monoclinic BaIn2O4 in P21/c
functional: r²SCAN shifted to the HSE06 gap
index of refraction at 589 nm along a principal axis tilted 21° from a: 2.06
refractive index at 589 nm for light polarized along b: 2.07
RI at 589 nm (41° from the c axis): 2.08

CoFe in P-3m1
functional: PBEsol+SOC
net spin moment: 2.16 Bohr magnetons per atom
experimental value: Fe0.5Co0.5 (Pm-3m): saturation moment per atom 2.42 μB (magnetization)

orthorhombic MoAlSi in Fdd2
functional: HSE12s+SOC
average volume per atom: 14.0 Å³/atom

MnCoZn4 in P4/mmm, -3% uniaxial strain along [100]
functional: DFT-PBEsol
lowest ω_opt(Γ) (< 0 if imaginary): 82.12 cm-1

A15 V3Ir, (221) surface plane
functional: r²SCAN+rVV10
surface energy γ: 3.82 J m⁻²

triclinic C12H14N4O6Zn in P-1
functional: r²SCAN+rVV10
calculated band gap: 2.67 eV

monoclinic Sr(NH3)2Br2 in C2/m
functional: r²SCAN+rVV10
electron DOS effective mass: 0.42 m0
effective density of states for electrons at room temperature: 6.7e+18 cm⁻³
gap to the next-higher conduction band: 1.05 eV
hole effective mass mp*: 3.3 m0
hole DOS effective mass: 3.8 m0
effective density of states in the valence band at room temperature: 1.8e+20 cm⁻³

tetragonal BaZnBiAs in I4/mmm
functional: r²SCAN+rVV10
6p orbital population per Bi atom (occupied states): 3.7
bismuth 6p band centre (filled states only, Fermi level at zero): -2.14 eV
4s orbital population per As atom (occupied states): 1.8
arsenic 4s band centre (filled states only, Fermi level at zero): -11.22 eV
4p orbital population per As atom (occupied states): 4.7
arsenic 4p band centre (filled states only, Fermi level at zero): -3.10 eV

cubic Pt2HfGa in Fm-3m
functional: DFT-r2SCAN
ε′(633 nm): -5.4
imaginary permittivity ε″ at 633 nm: 7.4

orthorhombic HfTi3Mo2Ge4 in Amm2, keeping the HfZr3Mo2Ge4 lattice
functional: DFT-r2SCAN
avg. NN distance rNN: 2.628 Å
average distance from the Ti site to its 6 nearest neighbors: 2.767 Å

Cmcm TaB(111) on R-3m GaGeTe(0001)
functional: r²SCAN+rVV10
shortest distance across the interface: 2.80 Å
potential step due to the interface dipole: 0.37 eV

orthorhombic ordered Al0.5In0.5Sc in Pmmm, keeping the MgSc2In lattice
functional: DFT-PBEsol
near-Fermi-level density of states (DOS, window half-width ≈ 0.2 eV): 0.929 states/eV per atom
mean carrier speed at the Fermi energy: 2.626 10⁵ m/s
orientationally averaged unscreened plasma frequency: 3.401 eV
direction-averaged ρλ: 16.45 10⁻¹⁶ Ω m²